Benchmark for α-GaF3

Band gap. Calculations give 7.55 eV with hybrid DFT (HSE06), 4.67 eV with BEEF-vdW, 4.86 eV with revPBE+D3, 13.58 eV with LC-ωPBE, on the r2SCAN structure, 4.96 eV with DFT (LDA), 6.22 eV with DFT (r2SCAN), 11.04 eV with CAM-B3LYP, on the r2SCAN structure, 4.66 eV with DFT-PBE, 7.82 eV with PBE0, 6.36 eV with LAK, on the r2SCAN structure, 8.49 eV with GW (G0W0@PBEsol), 8.51 eV with GW (G0W0@PBE), 9.19 eV with GLLB-SC, on the r2SCAN structure and 5.05 eV with AM05. Experiment gives 9.8 eV and 9.6 eV (rhombohedral).

Heat capacity at 300 K. Calculations give 83.68 J/(K mol GaF3) with PET-OMAD-S (machine-learned potential), 83.2 J/(K mol GaF3) with first-order quasi-harmonic phonons in HSE06 (with r2SCAN's k-mesh correction), 82 J/(K mol GaF3) with DFT (r2SCAN) and 83.12 J/(K mol GaF3) with DFT-PBEsol. In the lab it is 89 J/(mol K) (heat capacity, 298.15 K) and 89.01 J/(mol K) (heat capacity, 298 K).

Bulk modulus. Calculations give 36 GPa with DFT-PBE, 41.52 GPa with PET-MAD-S 1.6 (machine-learned potential), 35.82 GPa with PET-OMAD-S (machine-learned potential), 43 GPa with DFT (r2SCAN), 42.48 GPa with PET-OMat-S+D3(BJ) (machine-learned potential), 52 GPa with r2SCAN+rVV10, 43 GPa with r2SCAN+U, 63.08 GPa with optB88-vdW and 39.91 GPa with DFT-PBEsol. In the lab it is 28 GPa (powder, angle-dispersive X-ray diffraction up to 10 GPa).

Entropy at 300 K. Calculations give 86.96 J/(K mol GaF3) with DFT-PBEsol and 88.16 J/(K mol GaF3) with PET-OMAD-S (machine-learned potential). In the lab it is 96 J/(mol K) (standard entropy, 298 K).